Simulation summary

## Ti4Ru7Sb6 in Im-3m
r²SCAN results
energy above hull: 294 meV/atom
cohesive energy: 4.88 eV/atom
states at Fermi level: 0.62 per eV per atom
unenhanced Sommerfeld coefficient: 24.8 mJ/(mol K²)
density: 9.22 g/cm³
formation energy with spin-orbit coupling: -0.284 eV/atom

## trigonal ScMo2S4Cl3 in P312, trigonal
r2SCAN+rVV10, harmonic results
ratio of the lowest phonon gap's upper edge to its lower (1 if there is no gap) by r2SCAN: 1.06
zero-point energy by r2SCAN: 47.1 meV per atom
vibrational entropy at 298 K by r2SCAN: 255 J/(mol K)

## orthorhombic MoPdPt in Pmmn, orthorhombic
r²SCAN results
energy above hull: 14 meV/atom
cohesive energy: 5.38 eV/atom
states at Fermi level: 0.66 per eV per atom
unenhanced Sommerfeld coefficient: 4.68 mJ/(mol K²)
density: 14.7 g/cm³
formation energy with spin-orbit coupling: -0.236 eV/atom

## orthorhombic Y3SnS6 in Cmc21, orthorhombic
r²SCAN results
energy above hull: 68 meV/atom
cohesive energy: 5.20 eV/atom
states at Fermi level: 0.12 per eV per atom
unenhanced Sommerfeld coefficient: 2.8 mJ/(mol K²)
density: 4.07 g/cm³
formation energy with spin-orbit coupling: -1.860 eV/atom

## rhombohedral Sc4Ni2CuZn in R-3m, rhombohedral
r²SCAN results
energy above hull: 16 meV/atom
cohesive energy: 4.24 eV/atom
states at Fermi level: 0.63 per eV per atom
unenhanced Sommerfeld coefficient: 11.92 mJ/(mol K²)
density: 5.33 g/cm³

## BaCrHfO6 in P-1
PET-MAD, harmonic, on a structure that the potential relaxed and DFT didn't results
ratio of the lowest phonon gap's upper edge to its lower (1 if there is no gap) by a learned potential: 1.09
zero-point energy by a learned potential: 67.8 meV per atom
vibrational entropy at 298 K by a learned potential: 207.9 J/(mol K)

## orthorhombic Nb12InGa3 in Pmmm, orthorhombic
r²SCAN results
energy above hull: 45 meV/atom
cohesive energy: 5.69 eV/atom
states at Fermi level: 1.37 per eV per atom
unenhanced Sommerfeld coefficient: 51.5 mJ/(mol K²)
density: 8.50 g/cm³

## Y4FeRuCo2 in Pm, +1.5% biaxial strain in the (010) plane
PBEsol+DMFT results
electronic heat capacity coefficient γ: 53.528 mJ/(mol K²)

## bcc Ta
r²SCAN results
vibrational entropy (50 K): 5.5 J/(mol K)
vibrational entropy (100 K): 16.5 J/(mol K)
vibrational entropy (200 K): 31.8 J/(mol K)
vibrational entropy (298 K): 41.4 J/(mol K)
vibrational entropy (600 K): 58.5 J/(mol K)
vibrational entropy (1000 K): 71.2 J/(mol K)
observed: standard entropy = 41.505 J/(mol K) (bcc, 298 K)

## orthorhombic NbB in Pnma, orthorhombic
PBEsol+DMFT results
electronic heat capacity coefficient γ: 1.100 mJ/(mol K²)
observed: NbB (Cmcm): Sommerfeld coefficient = 1.39 mJ/(mol K²) (roughly)

## tetragonal PaPoO in P4/nmm, tetragonal
r2SCAN+rVV10 results
energy above hull: 0.0 meV/atom
cohesive energy: 6.40 eV/atom
states at Fermi level: 0.54 per eV per atom
unenhanced Sommerfeld coefficient: 3.81 mJ/(mol K²)
density: 10.79 g/cm³
formation energy with spin-orbit coupling: -2.314 eV/atom

## orthorhombic Zr2BN in Cmcm, orthorhombic
r2SCAN, harmonic, at constant volume results
harmonic heat capacity at 298 K by r2SCAN: 76.8 J/(mol K)

## tetragonal YScRh2 in P4/mmm, tetragonal
r²SCAN results
energy above hull: 45 meV/atom
cohesive energy: 5.69 eV/atom
states at Fermi level: 0.35 per eV per atom
unenhanced Sommerfeld coefficient: 3.28 mJ/(mol K²)
density: 7.73 g/cm³

## half-Heusler TbPtSb
r²SCAN results
isochoric heat capacity (50 K): 33.6 J/(mol K)
isochoric heat capacity (100 K): 58.8 J/(mol K)
isochoric heat capacity (200 K): 70.2 J/(mol K)
isochoric heat capacity (298 K): 72.6 J/(mol K)
isochoric heat capacity (600 K): 74.4 J/(mol K)
isochoric heat capacity (1000 K): 74.7 J/(mol K)

## rhombohedral CoCO3 in R-3c, rhombohedral
r2SCAN+U results
density at 300 K: 4.15 g/cm³
static bulk modulus: 128 GPa
bulk modulus at 0 K: 123 GPa
bulk modulus at 300 K: 121 GPa
heat capacity at constant pressure at 300 K: 78.0 J/(mol K)
specific heat at 300 K: 0.656 J/(g K)
observed: density = 4.13 g/cm³ (sphaerocobaltite), bulk modulus = 125 GPa (calcite structure, powder, 300 K, high-pressure energy-dispersive XRD), heat capacity = 80.1 J/(mol K) (298 K)

## monoclinic Sc2Ti4Ga3N3 in C2/c, monoclinic
r²SCAN results
energy above hull: 0.0 meV/atom
cohesive energy: 5.50 eV/atom
states at Fermi level: 0.37 per eV per atom
unenhanced Sommerfeld coefficient: 10.4 mJ/(mol K²)
density: 5.39 g/cm³

## monoclinic Cs5Ce2Cl12 in C2/m, monoclinic
r2SCAN+U results
energy above hull: 71 meV/atom
states at Fermi level: 0.59 per eV per atom
unenhanced Sommerfeld coefficient: 26.4 mJ/(mol K²)
density: 3.30 g/cm³

## rhombohedral MgGeF6 in R-3, rhombohedral
r²SCAN results
vibrational entropy (50 K): 8.8 J/(mol K)
vibrational entropy (100 K): 37.6 J/(mol K)
vibrational entropy (200 K): 103.2 J/(mol K)
vibrational entropy (298 K): 160.0 J/(mol K)
vibrational entropy (600 K): 281.6 J/(mol K)
vibrational entropy (1000 K): 379.2 J/(mol K)

## orthorhombic Ba6MgSi2 in Immm, orthorhombic
r²SCAN results
energy above hull: 52 meV/atom
cohesive energy: 2.85 eV/atom
states at Fermi level: 0.34 per eV per atom
unenhanced Sommerfeld coefficient: 7.29 mJ/(mol K²)
density: 3.73 g/cm³

## cubic YSc3S4 in Pm-3m, cubic
PET-OMAD-S (machine-learned potential) results
mean linear thermal expansion coefficient at 300 K: 12.18 10⁻⁶/K
mean Grüneisen parameter at 300 K: 1.840
heat capacity at constant pressure at 300 K: 182.96 J/(mol K)
entropy at 298.15 K: 211.44 J/(mol K)

## trigonal TiMnPt2Ga2 in P-3m1, trigonal
r²SCAN results
energy above hull: 18 meV/atom
cohesive energy: 4.92 eV/atom
states at Fermi level: 0.40 per eV per atom
unenhanced Sommerfeld coefficient: 5.58 mJ/(mol K²)
density: 11.59 g/cm³
formation energy with spin-orbit coupling: -0.751 eV/atom

## La4SiPS2 in P2/m
r2SCAN+rVV10 results
energy above hull: 24 meV/atom
cohesive energy: 5.84 eV/atom
states at Fermi level: 0.27 per eV per atom
unenhanced Sommerfeld coefficient: 5.04 mJ/(mol K²)
density: 5.16 g/cm³

## orthorhombic Ag6ZnSn in Amm2, orthorhombic
r²SCAN results
energy above hull: 41 meV/atom
cohesive energy: 2.72 eV/atom
states at Fermi level: 0.27 per eV per atom
unenhanced Sommerfeld coefficient: 5.20 mJ/(mol K²)
density: 9.76 g/cm³
formation energy with spin-orbit coupling: 0.027 eV/atom

## hexagonal Mo2Si2C in P63/mmc, hexagonal
PBEsol+DMFT results
electronic heat capacity coefficient γ: 6.040 mJ/(mol K²)

## B2 ScAg in Pm-3m
GGA-PBEsol results
mean linear thermal expansion coefficient at 300 K: 13.88 10⁻⁶/K
mean Grüneisen parameter at 300 K: 1.806
heat capacity at constant pressure at 300 K: 50.48 J/(mol K)
entropy at 298.15 K: 83.22 J/(mol K)

## monoclinic Y2ScNi2 in C2/m, monoclinic
r²SCAN results
energy above hull: 20 meV/atom
cohesive energy: 4.64 eV/atom
states at Fermi level: 0.74 per eV per atom
unenhanced Sommerfeld coefficient: 8.70 mJ/(mol K²)
density: 5.36 g/cm³

## rhombohedral LuY(BO3)2 in R-3, rhombohedral
r2SCAN, harmonic, at constant volume results
harmonic heat capacity at 298 K by r2SCAN: 162 J/(mol K)

## orthorhombic Pd6Zn5In in Cmmm, orthorhombic
r²SCAN results
energy above hull: 17 meV/atom
cohesive energy: 3.44 eV/atom
states at Fermi level: 0.24 per eV per atom
unenhanced Sommerfeld coefficient: 6.8 mJ/(mol K²)
density: 10.29 g/cm³

## Mg14GaSi in P-6m2
r²SCAN results
energy above hull: 84 meV/atom
cohesive energy: 1.95 eV/atom
states at Fermi level: 0.40 per eV per atom
unenhanced Sommerfeld coefficient: 15.0 mJ/(mol K²)
density: 2.15 g/cm³

## Tb3Ge2ReO12 in C2/c, element: Ge
r2SCAN, harmonic results
ratio of the lowest phonon gap's upper edge to its lower (1 if there is no gap) by r2SCAN: 1.14
zero-point energy by r2SCAN: 71.1 meV per atom
vibrational entropy at 298 K by r2SCAN: 347 J/(mol K)
mean frequency of Ge's vibrations by r2SCAN: 296 cm⁻¹
mean force constant of Ge by r2SCAN: 534 N/m
root-mean-square displacement of Ge along one axis at 0 K by r2SCAN: 0.0337 Å

## rhombohedral Bi8S9 in R-3m, rhombohedral
r2SCAN+rVV10 results
energy above hull: 39 meV/atom
cohesive energy: 3.19 eV/atom
states at Fermi level: 0.07 per eV per atom
unenhanced Sommerfeld coefficient: 2.7 mJ/(mol K²)
density: 7.03 g/cm³
formation energy with spin-orbit coupling: -0.263 eV/atom

## orthorhombic BaNi5As2 in Immm, orthorhombic
r²SCAN results
energy above hull: 189 meV/atom
cohesive energy: 4.17 eV/atom
states at Fermi level: 0.72 per eV per atom
unenhanced Sommerfeld coefficient: 13.60 mJ/(mol K²)
density: 7.78 g/cm³